monoclinic La4NbAs2Te [P2/m], on the lattice of La4SbAs2Te
functional: PET-MAD-S 1.6 (machine-learned potential)
shear modulus (Hill average): 20.57 GPa
Young's modulus (Hill average): 52.76 GPa
Poisson's ratio (Hill average): 0.282
longitudinal speed of sound in a polycrystal: 3.363 km/s
transverse speed of sound in a polycrystal: 1.852 km/s
elastic Debye temperature: 193.5 K

hexagonal Hf2NbB6 [P6/mmm]
functional: r2SCAN
nearest neighbours (B–B): 1.80 Å
nearest neighbours (Nb–B): 2.48 Å
nearest neighbours (Hf–B): 2.49 Å

orthorhombic Ti8MnSi2 [Immm]
functional: r2SCAN
resistivity times mean free path along worst axis: 46.5 ×10⁻¹⁶ Ω m²

orthorhombic Y4O4Te3 [Amm2]
functional: HSE06
calculated band gap: 1.06 eV

Sr2GeO4 [I4/mmm]
functional: r2SCAN
net magnetic moment: 0.00 μB/atom

orthorhombic Cs2PdWSe4 [Fddd]
functional: r²SCAN+rVV10
field gradient Vzz (Se): -9.08 ×10²¹ V/m²
field gradient's asymmetry (Se): 0.67

trigonal Li2BaMnV2O8 [P-3]
functional: r²SCAN+U
shear modulus: 44 GPa
Young's modulus: 112 GPa

SrLaAl [Cmcm]
functional: r2SCAN
elastic constant (C11): 44.7 GPa
elastic constant (C12): 13.4 GPa
elastic constant (C13): 15.8 GPa
elastic constant (C22): 30.3 GPa
elastic constant (C23): 11.8 GPa
elastic constant (C33): 59.4 GPa

tetragonal TiRu3Ga2 [P4/mmm]
functional: r2SCAN
volume: 13.8 Å³/atom

Ga7Sn [Fm-3m]
functional: r2SCAN
reflectance (450 nm): 92 %
reflectance (550 nm): 92 %
reflectance (633 nm): 91 %
reflectance (650 nm): 91 %

monoclinic Ag2ZnSnTe3S [Cm]
functional: HSE06+D3
volume: 28.2 Å³/atom

orthorhombic Pd5PtIn2 [Pbam]
functional: r2SCAN
absorption of a small sphere in water (400 to 700 nm): 15 μm²/μm³
absorption of a small sphere in water (700 to 1350 nm): 4.5 μm²/μm³

Ba4BiOTe [Cmcm]
functional: r²SCAN+rVV10
nearest neighbours (Ba–O): 2.59 Å
nearest neighbours (Ba–Bi): 3.44 Å
nearest neighbours (Ba–Te): 3.67 Å

monoclinic NaCa2IO6 [P21/c], V_{O} center, site 4e at 0.18 0.17 0.45
functional: HSE06
remark: further charges may be stable
transition level above valence band (+2/+1): 1.98 eV
transition level below conduction band (+2/+1): 2.91 eV
transition level above valence band (+1/0): 2.14 eV
transition level below conduction band (+1/0): 2.75 eV

orthorhombic AcAsS3 [Pna21]
functional: r²SCAN+rVV10
electrons per atom (filled shells, S 3p): 4.6
band centre from the valence band top (filled shells, S 3p): -2.92 eV

orthorhombic BaSrMgSb2 [Cmc21]
functional: r²SCAN+rVV10
mean on site force constant (Ba): 50 N/m
mean on site force constant (Sr): 71 N/m
mean on site force constant (Mg): 66 N/m
mean on site force constant (Sb): 79 N/m

K2LiAlP2 [Ibam], Al vacancy
functional: HSE06
remark: further charges may be stable
transition level above valence band (-1/-2): 1.09 eV
transition level below conduction band (-1/-2): 1.56 eV
transition level above valence band (-2/-3): 1.40 eV
transition level below conduction band (-2/-3): 1.24 eV

tetragonal BaCaTe4 [P4/nbm], hole-type charge carriers
functional: HSE06 + SOC
highest power factor over relaxation time (300 K): 3.8 ×10¹⁰ W/(m K² s)
highest power factor over relaxation time (600 K): 10 ×10¹⁰ W/(m K² s)
highest power factor over relaxation time (900 K): 17 ×10¹⁰ W/(m K² s)

monoclinic ScHf2Ge4VSe12 [C2]
functional: r²SCAN+rVV10
energy above competing phases: 62 meV/atom
states at Fermi level: 0.14 per eV per atom

monoclinic Mg2ScNpN4 [P2/m]
functional: r²SCAN shifted to the HSE06 gap
calculated onset above band gap: 0.15 eV
onset of direct absorption at 10 per μm: 2.41 eV
direct absorption at 589 nm: 0.00 per μm
efficiency of an ideal solar cell 0.5 μm thick by direct absorption: 14.1 %

Mg16InAl12 [I-43m]
functional: r2SCAN
electrons per atom (filled shells, In 5s): 1.4
band centre from the Fermi level (filled shells, In 5s): -4.50 eV
electrons per atom (filled shells, In 5p): 1.9
band centre from the Fermi level (filled shells, In 5p): -4.62 eV
electrons per atom (filled shells, Al 3p): 3.0
band centre from the Fermi level (filled shells, Al 3p): -3.27 eV

BeSnP2 [I-42d], temperature: 300, mass of: P, mass: 118.7
functional: Boltzmann equation in r²SCAN+rVV10, with P's mass set to 118.7
mean lattice thermal conductivity at 300 K by the Boltzmann equation in r2SCAN, with one element's mass changed: 29.93 W/(m K)
lattice thermal conductivity in its best direction at 300 K by the Boltzmann equation in r2SCAN, with one element's mass changed: 30.47 W/(m K)
lattice thermal conductivity in its worst direction at 300 K by the Boltzmann equation in r2SCAN, with one element's mass changed: 28.85 W/(m K)
ratio of the best direction's lattice thermal conductivity to the worst's at 300 K by the Boltzmann equation in r2SCAN, with one element's mass changed: 1.06
mean lattice thermal conductivity with one isotope of each element at 300 K by the Boltzmann equation in r2SCAN, with one element's mass changed: 30.91 W/(m K)
mean width of the phonons, as a share of their frequency, at 300 K by the Boltzmann equation in r2SCAN, with one element's mass changed: 0.30 %

monoclinic La3Mg7Ga4 [C2/m]
functional: r2SCAN
elastic constant (C46): -3.2 GPa

orthorhombic CdSnPAs [I212121]
functional: r2SCAN
calculated band gap: 0.36 eV

orthorhombic BaSr2ZrO5 [Immm], mobile electrons
functional: HSE06 + SOC
Seebeck coefficient at 900 K (doping 1e+18 per cm³): -689 μV/K
Seebeck coefficient at 900 K (doping 1e+19 per cm³): -491 μV/K
Seebeck coefficient at 900 K (doping 1e+20 per cm³): -297 μV/K
Seebeck coefficient at 900 K (doping 1e+21 per cm³): -123 μV/K

tetragonal HfP2 [P4/nmm]
functional: PBEsol
lowest optical phonon at the zone centre (negative if imaginary): 53.89 cm⁻¹

Bi2Hg3S2Cl8 [C2/m], at 300 K
functional: r²SCAN+rVV10
lattice thermal conductivity: 0.80 W/(m K)
isotopically pure lattice thermal conductivity: 0.80 W/(m K)
lattice thermal conductivity in 100 nm grains: 0.67 W/(m K)
lattice thermal diffusivity: 0.54 mm²/s
isochoric heat capacity: 1.48 MJ/(m³ K)
heat capacity weighted anharmonic linewidth percent of frequency: 6.4

monoclinic Ti2TcO6 [P2/m]
functional: HSE06
calculated band gap: 2.23 eV

FeNi9In2 [P4/mmm]
functional: r2SCAN
site moments (Fe): 3.19 μB

LaPO4 [P21/c]
functional: PBE
calculated band gap: 4.56 eV
experiment: optical gap 8.0 eV (host exciton creation energy near 10 K)

orthorhombic La4Rh8P9 [Cmcm]
functional: r2SCAN
interband ε2 (0.5 eV): 45
interband ε2 (0.75 eV): 23
interband ε2 (1 eV): 22
interband ε2 (1.25 eV): 24
interband ε2 (1.5 eV): 25
interband ε2 (2 eV): 16

tetragonal Ba8HfTi7O24 [I4mm], hole-type charge carriers
functional: r²SCAN + SOC
highest power factor over relaxation time (300 K): 13 ×10¹⁰ W/(m K² s)
highest power factor over relaxation time (600 K): 25 ×10¹⁰ W/(m K² s)
highest power factor over relaxation time (900 K): 33 ×10¹⁰ W/(m K² s)